Calculated properties

orthorhombic Zn2SnO4 (Cmmm) | mTASK | computed direct band gap 2.473 eV
RbPbF3 (R3c) | r2SCAN (remark: without LO-TO splitting) | highest-frequency Γ mode without LO–TO splitting 397 cm^-1
rutile SnO2 (P42/mnm) | GW (G0W0 from HSE06) | computed direct band gap 3.491 eV; vs measured: band gap = 3.6 eV (rutile, single crystal)
orthorhombic SrCuScSeS2 (Cmcm) | r2SCAN | Cu quadrupolar coupling magnitude 10.4 MHz | highest-frequency Cu NQR line 5.54 MHz | electric field gradient V_zz at Sc 0.98 ×10²¹ V/m² | Sc-site field-gradient asymmetry parameter 0.56 | Sc quadrupolar coupling magnitude 5.19 MHz | highest-frequency Sc NQR line 1.08 MHz
ScAlNb2Te6 (P21/c) | r²SCAN+rVV10 | crystallographic density D_x 6.14 g/cm^3 | decomposition energy (negative if stable) 65 meV/atom | cohesive energy of the solid 4.37 eV atom⁻¹ | DOS(E_F) 0.46 per eV per atom
monoclinic MoBr4 (C2/m), neutral molybdenum vacancy (V_Mo), 30-atom cell, Mo-rich | rVV10 (remark: doubtful: the cell, or its vacuum, may be too small for this result) | energy of formation 2.9 eV
MgZrPd2Cu2Al2 (P-4m2) | r2SCAN | absorptive part ε_2 of the interband dielectric function averaged from 800 to 2500 nm 35
(011)-oriented orthorhombic LaY7O12 surface (I212121), Y termination above O, from the bulk band edges | r2SCAN | surface ionisation energy 5.0 eV
tetragonal Ti8NiPd3 (P4/mmm) | r2SCAN | 11 component of the elastic stiffness tensor in Voigt notation 243 GPa | 12 component of the elastic stiffness tensor in Voigt notation 95.5 GPa | 13 component of the elastic stiffness tensor in Voigt notation 129 GPa | 33 component of the elastic stiffness tensor in Voigt notation 179 GPa | 44 component of the elastic stiffness tensor in Voigt notation 83.5 GPa | 66 component of the elastic stiffness tensor in Voigt notation 66.2 GPa
cubic RhAsSe (P213) | r2SCAN | α_e 0.142 | polaronic binding energy of a conduction electron 4.4 meV | Frohlich coupling strength for holes 0.117 | polaron binding energy for holes 3.7 meV | polaron-renormalised hole mass 0.38 m_e | effective LO phonon energy ħω_LO 31 meV
monoclinic Ca2P2Se6 (P21/c) | strained cells' levels (r²SCAN, without spin-orbit coupling) | DP constant for holes 0.8 eV
V2P (Pnma) | r2SCAN | bulk modulus K 219 GPa
(101)-oriented tetragonal NbPd2Al3 surface (P4/mmm), 11.3 Å film | PBEsol | work function 4.5 eV
triclinic K3Na3LiAl3Ge2O12 (P1) | r2SCAN | crystallographic density D_x 3.08 g/cm^3 | decomposition energy (negative if stable) 54 meV/atom | cohesive energy of the solid 4.85 eV atom⁻¹
chalcopyrite MgSiP2 | revTPSS | lattice constant a 5.758 Å | length of lattice vector c 10.078 Å; vs measured: a = 5.72, c = 10.11 Å
tetragonal ZnInGaSe4 (I-4) | HSE06 | computed VBM–CBM gap 2.2 eV
trigonal LiRaRhF6 (P312) | r2SCAN | conduction-band density-of-states effective mass 18 m_e | CB effective density of states at 300 K 1.9e+21 per cm³ | energy separation between the two lowest conduction bands 0.04 eV | effective mass of a hole (m*_h) 21 m_e | hole DOS mass m_dh 20 m_e | effective density of states in the valence band at 300 K 2.3e+21 per cm³
tetragonal Sr2RhO4 (I41/acd), neutral oxygen vacancy (V_O), site 16f at 0.2 0.45 0.12, O-rich | r2SCAN | energy of formation 2.8 eV
SrSn2Sb2 (R-3m) | r2SCAN | crystallographic density D_x 5.75 g/cm^3 | decomposition energy (negative if stable) 2 meV/atom | DOS(E_F) 0.03 per eV per atom
Co3RuAl4 (P4/mmm) | r2SCAN | CIE 1976 lightness 76 | CIELAB red-green coordinate a* -1
tetragonal NbRu2Ir (P4/mmm) | r2SCAN | intensity reflection coefficient at 450 nm 68 % | intensity reflection coefficient at 550 nm 60 % | intensity reflection coefficient at 633 nm 58 % | intensity reflection coefficient at 650 nm 59 %
RbTlZnI4 (P21/m) | r²SCAN+rVV10 | Zn 3d-band center vs. VBM (occupied states) -6.01 eV | occupation n_5p per I atom 5.5 | I 5p-band center vs. VBM (occupied states) -1.19 eV
HgBeS2 (P-4m2) | r2SCAN | energy above hull (E_hull) 101 meV/atom | cohesive energy of the solid 3.17 eV atom⁻¹ | crystallographic density D_x 5.83 g/cm^3 | energy of formation including the spin-orbit interaction -0.640 eV atom⁻¹
Ir8Rh, (100) film, about 8 Å thick ({110} on the underlying cubic axes), with Au for the outermost Ir | HSE06 | work function 5.3 eV